Simulation summary

vdW-DF-cx run on magnesium tin nitride (I-42d) finished: lowest optical phonon at the zone centre (negative if imaginary) = 164.3 cm⁻¹
r²SCAN+rVV10 run on KTlTe₂ (I-4) finished: net magnetic moment = 0.00 μB per atom
DFT (PBE) run on sodium tetrafluoroferrate (P-3) finished: largest atomic moment = 3.87 μB, magnetisation = 0.00 T, lead of parallel spins over the best other order = -106 meV per magnetic atom
DFT (PBEsol) run on Au₂Pb (Fd-3m) finished: lattice constant a = 7.954 Å, density = 15.87 g/cm³, mean distance to the nearest neighbour = 2.974 Å [measured: a = 7.93 Å (cF24)]
DFT (PBEsol) run on BaCd (R-3m) finished: volume = 35.7 Å³ per atom
r2SCAN meta-GGA run on Nb₂Rh₆B (R-3m) finished: energy above competing phases = 48 meV/atom, states at Fermi level = 0.50 per eV per atom
DFT (PBEsol) run on ScAgAu (I4mm) finished: volume = 17.9 Å³ per atom
rigid-ion Morse (force field) run on BaSr3O4 (Pm-3m) finished: volume = 18.0 Å³ per atom
r2SCAN meta-GGA run on Li₆BeO₄ (Cmcm) finished: Fröhlich coupling α of the electrons = 2.29, binding of the electrons' large polaron = 231.5 meV, mass of the electrons' large polaron = 1.195 mₑ, binding of the holes' large polaron = 502.7 meV, electronic permittivity behind the polarons = 2.74
DFT (PBEsol) run on O3-NaScO2 (R-3m), -1% biaxial strain in the (0001) plane finished: strain normal to the (0001) plane = 0.463 %
r2SCAN meta-GGA run on BaAu (Pm-3m) finished: volume = 31.7 Å³ per atom [measured: BaAu (Pnma): volume 32.83 Å³/atom (diffraction)]
DFT (PBE) run on CsPd2F5 (Imma) finished: largest atomic moment = 1.20 μB, magnetisation = 0.00 T, lead of parallel spins over the best other order = -36 meV per magnetic atom